Simulation summary

digold trisulfide (Au2S3) (Fdd2, No. 43), temperature: 300 by PET-MAD, anharmonic (SCPH), at 300 K, on a structure that the potential relaxed and DFT didn't => MLIP-based SCPH volume V at T = 300 K 27.56 Å³/atom, S_vib (300 K, SCPH, MLIP) 199.0 J/(mol K)
ZrGa3LaCa2Si2O14 (C2, No. 5), temperature: 300 by PET-MAD, anharmonic (SCPH), at 300 K, on a structure that the potential relaxed and DFT didn't => MLIP-based SCPH volume V at T = 300 K 12.83 Å³/atom, S_vib (300 K, SCPH, MLIP) 437 J/(mol K)
CuY3O6 (P-1, No. 2), temperature: 300 by PET-OMAD, anharmonic (SCPH), at 300 K, on a structure that the potential relaxed and DFT didn't => MLIP-based SCPH volume V at T = 300 K 12.79 Å³/atom, S_vib (300 K, SCPH, MLIP) 201 J/(mol K)
Ag2SiSe3 (Cmc21, No. 36), temperature: 300 by PET-OMAD, anharmonic (SCPH), at 300 K, on a structure that the potential relaxed and DFT didn't => MLIP-based SCPH volume V at T = 300 K 24.02 Å³/atom, S_vib (300 K, SCPH, MLIP) 246.6 J/(mol K)
Pt3Y7 (P63mc, No. 186), temperature: 300 by PET-OMat, anharmonic (SCPH), at 300 K, on a structure that the potential relaxed and DFT didn't => MLIP-based SCPH volume V at T = 300 K 27.17 Å³/atom, S_vib (300 K, SCPH, MLIP) 457 J/(mol K)
bismuth pyrotitanate (Bi2Ti2O7) (P21, No. 4), temperature: 300 by PET-MAD, anharmonic (SCPH), at 300 K, on a structure that the potential relaxed and DFT didn't => MLIP-based SCPH volume V at T = 300 K 12.88 Å³/atom, S_vib (300 K, SCPH, MLIP) 248 J/(mol K)
Zn2RbSb2 (I4/mmm, No. 139), temperature: 300 by PET-MAD, anharmonic (SCPH), at 300 K, on a structure that the potential relaxed and DFT didn't => MLIP-based SCPH volume V at T = 300 K 29.41 Å³/atom, S_vib (300 K, SCPH, MLIP) 234.5 J/(mol K)
IrNaSe2 (Fd-3m, No. 227), temperature: 300 by PET-OMAD, anharmonic (SCPH), at 300 K, on a structure that the potential relaxed and DFT didn't => MLIP-based SCPH volume V at T = 300 K 20.05 Å³/atom, S_vib (300 K, SCPH, MLIP) 135.2 J/(mol K)
fcc La (Fm-3m), temperature: 300 by PET-OMat, anharmonic (SCPH), at 300 K, on a structure that the potential relaxed and DFT didn't => MLIP-based SCPH volume V at T = 300 K 37.11 Å³/atom, S_vib (300 K, SCPH, MLIP) 56.9 J/(mol K) [measured: volume = 37.13 Å³/atom (diffraction); La (hexagonal, P63/mmc): standard entropy = 56.9 J/(mol K) (298 K)]
γ-dimagnesium silicate (Mg2SiO4), temperature: 300 by PET-OMAD, anharmonic (SCPH), at 300 K, on a structure that the potential relaxed and DFT didn't => MLIP-based SCPH volume V at T = 300 K 9.56 Å³/atom, S_vib (300 K, SCPH, MLIP) 84.7 J/(mol K) [measured: volume = 9.36 Å³/atom (diffraction), standard entropy = 82.67 J/(mol K) (298 K, thermal relaxation calorimetry)]
Ni2CuSn (Fm-3m), temperature: 300 by PET-MAD, anharmonic (SCPH), at 300 K, on a structure that the potential relaxed and DFT didn't => MLIP-based SCPH volume V at T = 300 K 13.15 Å³/atom, S_vib (300 K, SCPH, MLIP) 141.2 J/(mol K) [measured: volume = 13.05 Å³/atom (diffraction)]
Ti2In2O7 (C2/m, No. 12), temperature: 300 by PET-OMat, anharmonic (SCPH), at 300 K, on a structure that the potential relaxed and DFT didn't => MLIP-based SCPH volume V at T = 300 K 14.28 Å³/atom, S_vib (300 K, SCPH, MLIP) 224 J/(mol K)